We ran r2SCAN on Pt<sub>6</sub>Pd<sub>2</sub>Ir in C2/m and found that its calculated band gap is 0.00 eV.
We ran SOGGA on Zn<sub>2</sub>CdS<sub>2</sub>Se in I-4m2 (in the MgZn<sub>2</sub>S<sub>2</sub>Se lattice) and found that its calculated band gap is 1.39 eV.
We ran HSE06 on LiFeI4 in P-42c and found that its calculated band gap is 2.21 eV.
When 2H-MoSe2 in P63/mmc is calculated with HSE06, the calculated band gap is 1.47 eV. In the lab, it shows a band gap of 1.2 eV (single crystal, optical absorption).
When Ag2CdGeSe2Te2 in C2 (+1% uniaxial strain along [010]) is calculated with HSE06, the calculated band gap is 0.72 eV.
We ran r2SCAN on La2AuSn in Amm2 and found that its calculated band gap is 0.00 eV.
When MgHf2In3 in P4/mmm is calculated with PBEsol, the calculated band gap is 0.00 eV.
When Tl<sub>3</sub>AsS<sub>4</sub> in Pnma (structure relaxed with r2SCAN+rVV10) is calculated with HSE06, the calculated band gap is 2.18 eV. Experiment gives Tl3AsS4 (Pnma) a band gap of 1.8 eV.